Calculated properties

RbGd2CuSe4 in Cmcm, at 600 K / r2SCAN+rVV10 / a-axis lattice thermal conductivity of a single 100 nm grain: 1.3 W m⁻¹ K⁻¹ / phonon thermal conductivity in the b direction inside one 100 nm grain: 0.67 W m⁻¹ K⁻¹ / phonon thermal conductivity in the c direction inside one 100 nm grain: 0.75 W m⁻¹ K⁻¹
Hf2ZrRu3 in No. 164 / r²SCAN / reflectance at 450 nm: 47 % / reflectance at 550 nm: 50 % / reflectance at 633 nm: 53 % / reflectance at 650 nm: 54 %
K2EuWO4(PO4) in No. 73 / r²SCAN / mh* (∥ b): 5.5 mₑ / mh* along a: 13 mₑ
PtRhB2 in No. 119 / rev-vdW-DF2 / computed bandgap energy: 0.0 eV
NaBe4SbO7 in P63mc / r²SCAN / E_above_hull: 0.0 meV atom⁻¹ / cohesive energy of the solid: 5.52 eV atom⁻¹ / crystallographic density Dx: 4.29 g/cm^3 / ΔEf with SOC: -2.543 eV atom⁻¹; vs expt.: density = 4.316 g/cm³ (swedenborgite, calculated from X-ray cell)
B2 MgAu / r²SCAN / mean atomic volume: 18 Å^3/atom; vs expt.: volume = 17.31 Å³/atom (diffraction)
Ba2YInTe5 in No. 36, lattice parameters and atomic positions from r2SCAN+rVV10 / HSE / computed Eg^dir: 1.40 eV; vs expt.: band gap = 1.36 eV (powder, diffuse reflectance)
Ba2SrF6 in No. 71, evaluated at temperature T = 300 K / r²SCAN / cubic anharmonic force as a percentage of the harmonic force at classical thermal displacements: 23 / percent 4-phonon contribution to τ⁻¹ of heat-carrying phonons: 7 / coherence contribution to lattice thermal conductivity in percent: 5